Computed values

* MoK₂O₄ [Fd3̄m]: PBEsol (remark: without LO-TO splitting) highest-frequency Γ mode without LO–TO splitting 885 1/cm
* LuLiCs₂Cl₆ [Fm3̄m]: r2SCAN+rVV10 (remark: without LO-TO splitting) highest-frequency Γ mode without LO–TO splitting 293 1/cm
* B2 PdCu [Pm-3m]: r2SCAN (remark: without LO-TO splitting) highest-frequency Γ mode without LO–TO splitting 213 1/cm
* Ga₂PSb [I4̄2d]: PET-OMAD-S (machine-learned potential) (remark: without LO-TO splitting) highest-frequency Γ mode without LO–TO splitting 349 1/cm
* ZnO, ε = +2.25% along [0001], all other strain components zero: MACE-MPA-0 (machine-learned potential) (remark: without LO-TO splitting) highest-frequency Γ mode without LO–TO splitting 488 1/cm; vs expt.: unstrained ZnO (P63mc): highest zone-centre phonon 551.7 cm⁻¹ (single crystal, 10 K, inelastic neutron scattering)
* fergusonite NbYO₄ [C2/c]: HSE06 (remark: without LO-TO splitting) highest-frequency Γ mode without LO–TO splitting 830 1/cm; vs expt.: highest zone-centre phonon 815 cm⁻¹ (M fergusonite (monoclinic), powder, Raman-active modes only, Raman spectroscopy)
* ScGaN₂ [P3m1]: PBEsol (remark: without LO-TO splitting) highest-frequency Γ mode without LO–TO splitting 618 1/cm
* Pt₃NiSi₄ [Pm]: MACE-MPA-0 (machine-learned potential) (remark: without LO-TO splitting) highest-frequency Γ mode without LO–TO splitting 406 1/cm
* Cd₃V [I4/mmm]: PBEsol (remark: without LO-TO splitting) highest-frequency Γ mode without LO–TO splitting 171 1/cm
* PtRh₃ [P6̄m2]: PBEsol (remark: without LO-TO splitting) highest-frequency Γ mode without LO–TO splitting 244 1/cm
* ceria (CeO₂), under biaxial strain of +1% in the (001) plane: SevenNet-0 (machine-learned potential) (remark: without LO-TO splitting) highest-frequency Γ mode without LO–TO splitting 416 1/cm; vs expt.: unstrained CeO2 (cubic fluorite, Fm-3m): highest zone-centre phonon 462 cm⁻¹ (powder, Raman spectroscopy)
* NbTaB₂O₈ [I4̄m2]: r2SCAN (remark: without LO-TO splitting) highest-frequency Γ mode without LO–TO splitting 995 1/cm
* MoWC [I4̄m2]: r2SCAN (remark: without LO-TO splitting) highest-frequency Γ mode without LO–TO splitting 751 1/cm
* tetragonal GeO₂, under biaxial strain of -1.2% in the (001) plane: PBEsol (remark: without LO-TO splitting) highest-frequency Γ mode without LO–TO splitting 840 1/cm; vs expt.: unstrained GeO2 (rutile-type, P42/mnm): highest zone-centre phonon 873 cm⁻¹ (300 K, micro-Raman spectroscopy)
* hcp Zn [P63/mmc]: PBEsol (remark: without LO-TO splitting) highest-frequency Γ mode without LO–TO splitting 136 1/cm; vs expt.: highest zone-centre phonon 4.57 THz (hcp, 80 K, Γ3+ mode)
* RbNa₃S₂O₈ [P3̄m1]: r2SCAN+rVV10 (remark: without LO-TO splitting) highest-frequency Γ mode without LO–TO splitting 1198 1/cm
* Pb₃S₂Se [P3̄m1]: PBE (remark: without LO-TO splitting) highest-frequency Γ mode without LO–TO splitting 223 1/cm
* TiSi₃C₄ [P3m1]: PBEsol (remark: without LO-TO splitting) highest-frequency Γ mode without LO–TO splitting 853 1/cm
* CuNaTe [P4/nmm]: r2SCAN+rVV10 (remark: without LO-TO splitting) highest-frequency Γ mode without LO–TO splitting 174 1/cm
* MoB-type WB: PBEsol (remark: without LO-TO splitting) highest-frequency Γ mode without LO–TO splitting 648 1/cm
* ZnNiC₄N₄ [P4/nmm]: r2SCAN (remark: without LO-TO splitting) highest-frequency Γ mode without LO–TO splitting 2264 1/cm; vs expt.: ZnNiC4N4 (P42/mcm): highest zone-centre phonon 2214 cm⁻¹ (powder, Raman spectroscopy)
* Al₂AgCo [Fm3̄m]: PBE (remark: without LO-TO splitting) highest-frequency Γ mode without LO–TO splitting 276 1/cm
* InLiO₂ [P6₃/mmc]: PBEsol (remark: without LO-TO splitting) highest-frequency Γ mode without LO–TO splitting 911 1/cm
* AlAs, ε = +4.5% along [001], all other strain components zero: GFN1-xTB (tight binding) (remark: without LO-TO splitting) highest-frequency Γ mode without LO–TO splitting 310 1/cm; vs expt.: unstrained AlAs (zinc blende, F-43m): highest zone-centre phonon 363 cm⁻¹ (Raman)
* AlInScN₃ [P3m1]: LDA (remark: without LO-TO splitting) highest-frequency Γ mode without LO–TO splitting 680 1/cm
* ScLiS₂ [R3̄m]: PBEsol (remark: without LO-TO splitting) highest-frequency Γ mode without LO–TO splitting 366 1/cm
* HfSrRb₂O₄ [Pc]: r2SCAN (remark: without LO-TO splitting) highest-frequency Γ mode without LO–TO splitting 732 1/cm
* K₃Sb [P6₃/mmc]: PBEsol (remark: without LO-TO splitting) highest-frequency Γ mode without LO–TO splitting 132 1/cm
* WCa₂O₅ [P2₁/c]: r2SCAN (remark: without LO-TO splitting) highest-frequency Γ mode without LO–TO splitting 875 1/cm
* HfCu₂K₂Te₄ [C222]: r2SCAN+rVV10 (remark: without LO-TO splitting) highest-frequency Γ mode without LO–TO splitting 209 1/cm
* PdCoPt [Imm2]: EAM (force field) (remark: without LO-TO splitting) highest-frequency Γ mode without LO–TO splitting 226 1/cm
* AlCu [P6̄m2]: PBE (remark: without LO-TO splitting) highest-frequency Γ mode without LO–TO splitting 304 1/cm